Computed values

With r2SCAN meta-GGA, we obtain for intermetallic Hf₂VCr₃ (R3̄m, No. 166) a density of 10 g/cm³.
With r2SCAN meta-GGA, we obtain for intermetallic PdCu₅ (Cmmm, No. 65) a density of 9.72 g/cm³, an energy above competing phases of 2 meV/atom, a cohesive energy of 3.99 eV/atom and a states at Fermi level of 0.29 per eV per atom.
Experimentally, VN (NaCl type, Fm-3m) has a density of 6.101 g/cm³ (powder, 302 K, X-ray diffraction). Calculations on WC-type VN (P-6m2) with DFT (PBEsol) yield a density of 6.468 g/cm³, a mean distance to the nearest neighbour of 2.041 Å, a lattice constant a of 2.710 Å, a lattice constant c of 2.621 Å and a mean distance from V to its 6 nearest neighbours of 2.041 Å.
Calculations on indium-germanium-arsenic-sulfur glass (6 at.% In, 23 at.% Ge, 20 at.% As and 51 at.% S) with r2SCAN+rVV10 (remark: a learned potential made the glass) yield a density of 3.584 g/cm³, a Young's modulus of 24.9 GPa, a mean coordination of 2.83, a mean bond length of 2.354 Å and a formation energy of -0.210 eV/atom.
With vdW-DF-cx, we obtain for Re₄PS₈Br₂ (P1̄, No. 2) a density of 6.05 g/cm³ and an energy above competing phases of 18 meV/atom.
Calculations on beryllium zirconium nitride (Be₄ZrN₄) (I4/m, No. 87) with r2SCAN meta-GGA yield a density of 4.28 g/cm³, a cohesive energy of 5.67 eV/atom and a states at Fermi level of 0.022 per eV per atom.
With r2SCAN+rVV10, we obtain for arsenic-antimony-tellurium-selenium glass (17 at.% As, 24 at.% Sb, 8 at.% Te and 51 at.% Se) (remark: a learned potential made the glass) a density of 5.026 g/cm³, a Young's modulus of 17.849 GPa, a mean coordination of 2.517, a mean bond length of 2.594 Å and a formation energy of -0.102 eV/atom.
Calculations on zinc beryllium telluride (ZnBeTe₂) (I4̄2d, No. 122) with r2SCAN meta-GGA yield a density of 5.37 g/cm³ and an energy above competing phases of 7 meV/atom.
Calculations on MgCdSe2 (I-42d) with r2SCAN meta-GGA yield a density of 4.447 g/cm³, a mean distance to the nearest neighbour of 2.594 Å, a lattice constant a of 6.033 Å, a lattice constant c of 12.09 Å and a mean distance from the Se site to its 4 nearest neighbours of 2.615 Å.
Calculations on MgSr₃GeN₄ (Pnna, No. 52) with r2SCAN meta-GGA yield a density of 4.68 g/cm³, an energy above competing phases of -23 meV/atom and a cohesive energy of 4.20 eV/atom.
Calculations on BaV2O6 (C2/m) with r2SCAN meta-GGA (remark: elastically unstable) yield a density of 3.68 g/cm³.
Calculations on Cd5S2Se2Te (R3m) with r2SCAN meta-GGA yield a density of 6.628 g/cm³, a mean distance to the nearest neighbour of 2.809 Å, a lattice constant a of 4.001 Å, a lattice constant c of 49.44 Å and a mean distance from the Cd site to its 6 nearest neighbours of 2.840 Å.
With r2SCAN meta-GGA, we obtain for Al₃GaSbAs₃ (R3m, No. 160) a density of 4.242 g/cm³, a mean distance to the nearest neighbour of 2.479 Å, a lattice constant a of 4.096 Å, a lattice constant c of 40.18 Å and a mean distance from the Sb site to its 4 nearest neighbours of 2.594 Å.
With r2SCAN meta-GGA, we obtain for intermetallic Sc₂Mn₃Fe (Cmcm, No. 63) a density of 5.38 g/cm³, an energy above competing phases of 70 meV/atom, a cohesive energy of 3.81 eV/atom and a states at Fermi level of 0.53 per eV per atom.
With vdW-DF-cx, we obtain for CuAlP2Se6 (R3) a density of 4.77 g/cm³ and an energy above competing phases of -13 meV/atom.
With r2SCAN meta-GGA, we obtain for cadmium iridium oxide (Cd₃IrO₆) (R3̄, No. 148) a density of 8.04 g/cm³ and a cohesive energy of 3.76 eV/atom.
With r2SCAN meta-GGA, we obtain for strontium copper gallium silicide (SrCuGaSi₂) (I4̄m2, No. 119) a density of 4.99 g/cm³.
Experimentally, TiFeSi (ordered Fe2P-type superstructure, orthorhombic, Ima2) has a density of 5.51 g/cm³ (X-ray density). With DFT (PBEsol), we obtain for titanium iron silicide (TiFeSi) (P6₃/mmc, No. 194) a density of 5.872 g/cm³, a mean distance to the nearest neighbour of 2.433 Å, a lattice constant a of 4.052 Å, a lattice constant c of 5.244 Å and a mean distance from the Si site to its 11 nearest neighbours of 2.577 Å.
Calculations on bismuth nickel oxide (Bi₂Ni₂O₅) (P1̄, No. 2) with r2SCAN+U+rVV10 yield a density of 8.15 g/cm³ and an energy above competing phases of 36 meV/atom.
Experiment gives MgSiAs2 (I-42d) a = 5.908, c = 10.6 Å. With r2SCAN meta-GGA, we obtain for chalcopyrite MgSiAs2 (I-42d) a density of 3.589 g/cm³, a mean distance to the nearest neighbour of 2.424 Å, a lattice constant a of 5.916 Å, a lattice constant c of 10.69 Å and a mean distance from the Mg site to its 4 nearest neighbours of 2.617 Å.
With r2SCAN+rVV10, we obtain for amorphous As29Se53Te18 (remark: a learned potential made the glass) a density of 4.71 g/cm³.
With r2SCAN meta-GGA, we obtain for magnesium iridium aluminum boride (Mg₂Ir₅AlB₂) (P4/mbm, No. 127) a density of 13.68 g/cm³, an energy above competing phases of -55 meV/atom, a cohesive energy of 6.15 eV/atom and a states at Fermi level of 0.25 per eV per atom.
With r2SCAN meta-GGA, we obtain for Zr₄BN₃ (Pm3̄m, No. 221) a density of 6.87 g/cm³, an energy above competing phases of 21 meV/atom, a cohesive energy of 7.08 eV/atom and a states at Fermi level of 0.30 per eV per atom.
With r2SCAN+rVV10, we obtain for CrNb4Se8 (P63/mmc) a density of 6.66 g/cm³, an energy above competing phases of -20 meV/atom, a cohesive energy of 5.09 eV/atom and a states at Fermi level of 0.31 per eV per atom.
With r2SCAN+rVV10, we obtain for Rb₂SiSeS₂ (P1̄, No. 2) a density of 3.10 g/cm³ and a cohesive energy of 3.82 eV/atom.
With r2SCAN+rVV10, we obtain for germanium-antimony-tellurium-sulfur glass (33 at.% Ge, 17 at.% Sb, 22 at.% Te and 28 at.% S) (remark: a learned potential made the glass) a density of 4.756 g/cm³, a Young's modulus of 27.321 GPa, a mean coordination of 2.863, a mean bond length of 2.563 Å and a formation energy of -0.064 eV/atom.
With r2SCAN meta-GGA, we obtain for Ni2VPb (P4/nmm) a density of 9.46 g/cm³, an energy above competing phases of 170 meV/atom, a cohesive energy of 4.20 eV/atom and a states at Fermi level of 0.65 per eV per atom.
With r2SCAN meta-GGA, we obtain for AgZnGaSe3 (Cc) a density of 5.50 g/cm³, an energy above competing phases of 19 meV/atom and a cohesive energy of 3.08 eV/atom.
With r2SCAN meta-GGA, we obtain for HfZrV2Ge2 (I4mm) a density of 8.591 g/cm³, a mean distance to the nearest neighbour of 2.650 Å, a lattice constant a of 3.719 Å, a lattice constant c of 14.45 Å and a mean distance from the V site to its 8 nearest neighbours of 2.622 Å.
With r2SCAN+rVV10, we obtain for antimony-tellurium-selenium glass (33 at.% Sb, 54 at.% Te and 13 at.% Se) (remark: a learned potential made the glass) a density of 5.738 g/cm³, a Young's modulus of 19.582 GPa, a mean coordination of 2.614, a mean bond length of 2.844 Å and a formation energy of -0.024 eV/atom.
Calculations on intermetallic CoPt₅ (Amm2, No. 38) with r2SCAN meta-GGA yield a density of 19.1 g/cm³.
With r2SCAN+rVV10, we obtain for tetragonal InTlTe₂ (I4/mcm, No. 140) a density of 7.27 g/cm³, an energy above competing phases of -78 meV/atom and a cohesive energy of 2.98 eV/atom.